{"formula": "rock-salt CaS", "sg": "#225", "experimental value": "linear thermal expansion coefficient = 14.8 10⁻⁶/K (cubic, 273 to 1123 K), heat capacity = 11.32 cal/(mol K) (295 K), standard entropy = 13.5 cal/(mol K) (crystalline solid, 298.15 K, low-temperature calorimetry)", "xc": "GGA-PBEsol", "average linear thermal expansion coefficient at 300 K [ppm/K]": 13.41, "average Grüneisen parameter at 300 K": 1.457, "Cp at 300 K [J/(mol K)]": 46.80, "entropy at 298.15 K [J/(mol K)]": 55.88}
{"formula": "antifluorite Mg2Ge", "sg": "#225", "experimental value": "linear thermal expansion coefficient = 15 10⁻⁶/K (300 K, quoted from Chung et al.), Grüneisen parameter = 1.46 (polycrystal, 295 K, macroscopic value from thermal expansion and calorimetry), heat capacity = 16.62 cal/(mol K) (298 K), standard entropy = 86.7 J/(mol K) (298 K)", "xc": "GGA-PBEsol", "average linear thermal expansion coefficient at 300 K [ppm/K]": 15.38, "average Grüneisen parameter at 300 K": 1.376, "Cp at 300 K [J/(mol K)]": 70.65, "entropy at 298.15 K [J/(mol K)]": 89.10}
{"formula": "NaCl-type ScP", "xc": "GGA-PBEsol", "average linear thermal expansion coefficient at 300 K [ppm/K]": 9.291, "average Grüneisen parameter at 300 K": 1.436, "Cp at 300 K [J/(mol K)]": 44.42, "entropy at 298.15 K [J/(mol K)]": 45.76}
{"formula": "Nb2FeRuSb2", "sg": "#115", "xc": "PET-OMAD-S (machine-learned potential)", "average linear thermal expansion coefficient at 300 K [ppm/K]": 7.894, "average Grüneisen parameter at 300 K": 1.881, "Cp at 300 K [J/(mol K)]": 141.12, "entropy at 298.15 K [J/(mol K)]": 181.32}
{"formula": "ordered InSb0.75P0.25", "sg": "#215", "xc": "GGA-PBEsol", "average linear thermal expansion coefficient at 300 K [ppm/K]": 5.264, "average Grüneisen parameter at 300 K": 0.604, "Cp at 300 K [J/(mol K)]": 47.88, "entropy at 298.15 K [J/(mol K)]": 83.20}
{"formula": "Ti4Fe3Re", "sg": "#229", "xc": "PET-OMAD-S (machine-learned potential)", "average linear thermal expansion coefficient at 300 K [ppm/K]": 8.262, "average Grüneisen parameter at 300 K": 1.664, "Cp at 300 K [J/(mol K)]": 183.44, "entropy at 298.15 K [J/(mol K)]": 210.16}
{"formula": "rock-salt PbSe", "sg": "#225", "experimental value": "linear thermal expansion coefficient = 19.4 10⁻⁶/K (298 K), Grüneisen parameter = 2 (powder, 298 K, thermodynamic), heat capacity = 50.61 J/(mol K) (298.15 K), standard entropy = 102.5 J/(mol K) (clausthalite, 298.15 K)", "xc": "GGA-PBEsol", "average linear thermal expansion coefficient at 300 K [ppm/K]": 19.69, "average Grüneisen parameter at 300 K": 2.211, "Cp at 300 K [J/(mol K)]": 51.06, "entropy at 298.15 K [J/(mol K)]": 101.56}
{"formula": "CdO", "sg": "#225", "experimental value": "linear thermal expansion coefficient = 14.33 10⁻⁶/K (305 to 1005 K), heat capacity = 43.4 J/(mol K) (298.15 K, evaluated compilation), standard entropy = 55 J/(mol K) (298 K)", "xc": "GGA-PBEsol", "average linear thermal expansion coefficient at 300 K [ppm/K]": 12.53, "average Grüneisen parameter at 300 K": 1.931, "Cp at 300 K [J/(mol K)]": 45.70, "entropy at 298.15 K [J/(mol K)]": 57.30}